Computed values

Ho3Ru2Ge3 [No. 63]; r²SCAN; bulk modulus: 113 GPa
Ti2ReB2 [No. 127]; r²SCAN; bulk modulus: 263 GPa
Er3Rh3Ga8 [No. 71]; r²SCAN; bulk modulus: 108 GPa
K4MnCl6 [No. 167]; r²SCAN+U+rVV10; bulk modulus: 22 GPa
Sc3Mg12Zr [P4/mmm]; r²SCAN; bulk modulus: 48 GPa
LaYAlSi [Amm2]; r²SCAN; bulk modulus: 66 GPa
Y2Ag2TeS3 [Cm]; PET-OMat-S (machine-learned potential); bulk modulus: 57 GPa
HfTi2P [Cmcm]; r²SCAN; bulk modulus: 152 GPa
PtTe2S6 [No. 12]; r²SCAN+rVV10; bulk modulus: 27 GPa
C3O2S2F4 [P21/c]; r²SCAN+rVV10; bulk modulus: 11 GPa
Sc2SbAs [R-3m]; MACE-MPA-0 (machine-learned potential); bulk modulus: 73 GPa
Hf6C5N [No. 12]; r²SCAN; bulk modulus: 253 GPa
Ca2MoO4 [No. 61]; r²SCAN+U; bulk modulus: 142 GPa
2H-WS2 [No. 194]; r²SCAN+rVV10; bulk modulus: 61 GPa; vs experiment: bulk modulus = 61 GPa
V2WO8 [No. 8]; r²SCAN; bulk modulus: 95 GPa
Ti2Be17 [No. 166]; r²SCAN; bulk modulus: 131 GPa
tetragonal CsPb2Br5 [No. 140]; BLYP; bulk modulus: 7 GPa; vs experiment: bulk modulus = 11.5 GPa (tetragonal layered, high-pressure diffraction)
Cd4SSe3 [P3m1]; r²SCAN+rVV10; bulk modulus: 55 GPa
CeSiO4 [I41/amd]; r²SCAN; bulk modulus: 168 GPa; vs experiment: bulk modulus = 171 GPa (zircon, powder, 300 K, high-pressure synchrotron XRD)
Ba2Pd6PtSb [C2/m]; r²SCAN; bulk modulus: 78 GPa
monoclinic InVO4 [No. 12]; r²SCAN; bulk modulus: 131 GPa; vs experiment: InVO4 (Cmcm): bulk modulus = 69 GPa (powder, synchrotron X-ray diffraction in a diamond-anvil cell)
La2CoNi3P4 [No. 115]; r²SCAN; bulk modulus: 135 GPa
Sr2HfO4 [No. 138]; r²SCAN; bulk modulus: 129 GPa
CaMg2Al2N4 [Cm]; r²SCAN; bulk modulus: 139 GPa
Hf4Fe3Pt [No. 123]; GGA-PBEsol; bulk modulus: 188 GPa
Ti4NiZn [No. 123]; r²SCAN; bulk modulus: 135 GPa
SrAg2Al3 [No. 191]; PET-MAD-S 1.6 (machine-learned potential); bulk modulus: 65 GPa
ScHfZn6 [No. 38]; r²SCAN; bulk modulus: 101 GPa
CsCl-type CsI [No. 221], under 1 GPa pressure; PET-OMAD-S (machine-learned potential); bulk modulus: 17 GPa; vs experiment: CsI (Pm-3m) at ambient pressure: bulk modulus = 12.6 GPa (295 K, average of room-temperature measurements in Landolt-Börnstein)
Nb2VAu9 [P-3m1]; PET-OMat-S (machine-learned potential); bulk modulus: 145 GPa
BiCrSe3 [No. 11]; r²SCAN+rVV10; bulk modulus: 36 GPa
HfGaGe [No. 63]; r²SCAN; bulk modulus: 118 GPa